Calculations on the (110) surface plane of Mn₂WSi [Fm3̄m] (6.1 Å film) with PBEsol+DMFT yield an electronic heat capacity coefficient γ of 25.188 mJ/(mol K²).
Calculations on SnNiSb₂ [P3m1] with PBEsol+DMFT yield an electronic heat capacity coefficient γ of 6.604 mJ/(mol K²).
Calculations on Mn₂ScYCSi₂ [Cm] with PBEsol+DMFT yield an electronic heat capacity coefficient γ of 25.200 mJ/(mol K²).
Calculations on Cr₅Te₈ [P3̄m1] with r2SCAN+rVV10 yield an energy above hull of 12 meV/atom, a cohesive energy of 3.41 eV/atom, a states at Fermi level of 0.32 per eV per atom, an unenhanced Sommerfeld coefficient of 9.6 mJ/(mol K²), a density of 6.46 g/cm³ and a formation energy with spin-orbit coupling of -0.429 eV/atom.
With r2SCAN+U, we obtain for Mn₂MgBiO₆ [R3] an energy above hull of 109 meV/atom, a states at Fermi level of 0.20 per eV per atom, an unenhanced Sommerfeld coefficient of 4.8 mJ/(mol K²), a density of 6.69 g/cm³ and a formation energy with spin-orbit coupling of -1.905 eV/atom.
With r2SCAN, we obtain for MnCu14Au [Amm2] an energy above hull of 51 meV/atom, a cohesive energy of 3.82 eV/atom, a states at Fermi level of 0.30 per eV per atom, an unenhanced Sommerfeld coefficient of 11.2 mJ/(mol K²), a density of 9.77 g/cm³ and a formation energy with spin-orbit coupling of 0.004 eV/atom.
Calculations on Mg6Ni16Si7 [Fm-3m] with r2SCAN yield an isochoric heat capacity (50 K) of 87 J/(mol K), an isochoric heat capacity (100 K) of 322 J/(mol K), an isochoric heat capacity (200 K) of 563 J/(mol K), an isochoric heat capacity (298 K) of 641 J/(mol K), an isochoric heat capacity (600 K) of 702 J/(mol K) and an isochoric heat capacity (1000 K) of 716 J/(mol K).
Calculations on Zn₃Rb₂S₄ [Ibam] with r2SCAN yield a vibrational entropy (50 K) of 48.6 J/(mol K), a vibrational entropy (100 K) of 126.0 J/(mol K), a vibrational entropy (200 K) of 245.7 J/(mol K), a vibrational entropy (298 K) of 326.7 J/(mol K), a vibrational entropy (600 K) of 477.9 J/(mol K) and a vibrational entropy (1000 K) of 591.3 J/(mol K).
With r2SCAN, quasi-harmonic to first order, at constant pressure, with the electrons' part, if any, we obtain for Ag₂Li₃F₄ [P3̄m1] a heat capacity at constant pressure at 300 K by r2SCAN of 208.8 J/(mol K).
Calculations on glassy IGO (In:Ga = 71:29) with r2SCAN+rVV10 (remark: a learned potential made the glass) yield a vibrational entropy at 300 K of 2.60 k_B per atom and a zero-point energy of 63.1 meV/atom.
With r2SCAN, we obtain for Au₃Pd₆Te [P2₁/m] an energy above hull of 3 meV/atom, a cohesive energy of 3.89 eV/atom, a states at Fermi level of 0.40 per eV per atom, an unenhanced Sommerfeld coefficient of 9.5 mJ/(mol K²), a density of 13.66 g/cm³ and a formation energy with spin-orbit coupling of -0.173 eV/atom.
Calculations on Al₄In₃ZnBa₂ [P4̄m2] with r2SCAN yield an energy above hull of 38 meV/atom, a cohesive energy of 3.05 eV/atom, a states at Fermi level of 0.27 per eV per atom, an unenhanced Sommerfeld coefficient of 6.4 mJ/(mol K²) and a density of 5.14 g/cm³.
With r2SCAN, quasi-harmonic to first order, at constant pressure, with the electrons' part, if any, we obtain for Fe₂Mn₃Si₃ [P6₃/mcm] a heat capacity at constant pressure at 300 K by r2SCAN of 180.0 J/(mol K).
With r2SCAN, we obtain for type-I clathrate Au₃Ba₄Si₂₀ an energy above hull of 0.0 meV/atom, a cohesive energy of 4.46 eV/atom, a states at Fermi level of 0.36 per eV per atom, an unenhanced Sommerfeld coefficient of 22.9 mJ/(mol K²), a density of 4.94 g/cm³ and a formation energy with spin-orbit coupling of -0.335 eV/atom.
With PBEsol+DMFT, we obtain for NiCu₂Pt₅ [R3̄m] an electronic heat capacity coefficient γ of 27.792 mJ/(mol K²).
Experiment gives Mg2FeH6 (Fm-3m) at ambient pressure a linear thermal expansion coefficient of 19.5 10⁻⁶/K (powder, 295 K, high-temperature X-ray diffraction). With PBEsol, we obtain for Mg2FeH6 [Fm-3m] (at 20 GPa) a lowest optical phonon at the zone centre (negative if imaginary) of 299.0 cm⁻¹, a mean linear thermal expansion coefficient at 300 K of 7.364 10⁻⁶/K, a mean Grüneisen parameter at 300 K of 1.278, a heat capacity at constant pressure at 300 K of 88.290 J/(mol K) and an entropy at 298.15 K of 65.745 J/(mol K).
With r2SCAN, we obtain for Mo₂LaRbO₈ [P4/nnc] a vibrational entropy (50 K) of 34 J/(mol K), a vibrational entropy (100 K) of 100 J/(mol K), a vibrational entropy (200 K) of 212 J/(mol K), a vibrational entropy (298 K) of 298 J/(mol K), a vibrational entropy (600 K) of 475 J/(mol K) and a vibrational entropy (1000 K) of 620 J/(mol K).
Calculations on WIrNi4 [F-43m] (-1.5% biaxial strain in the (001) plane) with PBEsol+DMFT yield an electronic heat capacity coefficient γ of 24.216 mJ/(mol K²).
With r2SCAN+rVV10, we obtain for C4H9CuNO3 [P21/c] a vibrational entropy (50 K) of 20 J/(mol K), a vibrational entropy (100 K) of 58 J/(mol K), a vibrational entropy (200 K) of 130 J/(mol K), a vibrational entropy (298 K) of 191 J/(mol K), a vibrational entropy (600 K) of 344 J/(mol K) and a vibrational entropy (1000 K) of 500 J/(mol K).
With r2SCAN, we obtain for melt-quenched amorphous Fe-B-Al (19 at.% B and 17 at.% Al, balance Fe) (remark: a learned potential made the glass) a vibrational entropy at 300 K of 2.86 k_B per atom and a zero-point energy of 51.1 meV/atom.
Calculations on the (112̄0) surface plane of Ni₃Pd [R3̄m] (3.9 Å film) with PBEsol+DMFT yield an electronic heat capacity coefficient γ of 169.36 mJ/(mol K²).
Experiment gives Pt0.5Ni0.5 (alloy, disordered fcc, Fm-3m) a Sommerfeld coefficient of 12.81 mJ/(mol K²) (polycrystal, disordered, low-temperature specific heat). Calculations on PtNi [Amm2] with PBEsol+DMFT yield an electronic heat capacity coefficient γ of 19.988 mJ/(mol K²).
Calculations on CaRhIr2B2 [Cmmm] with r2SCAN yield an energy above hull of 14 meV/atom, a cohesive energy of 6.36 eV/atom, a states at Fermi level of 0.17 per eV per atom, an unenhanced Sommerfeld coefficient of 2.40 mJ/(mol K²), a density of 11.53 g/cm³ and a formation energy with spin-orbit coupling of -0.655 eV/atom.
Calculations on V3Se [Pm-3n] with PBEsol+DMFT yield an electronic heat capacity coefficient γ of 7.252 mJ/(mol K²).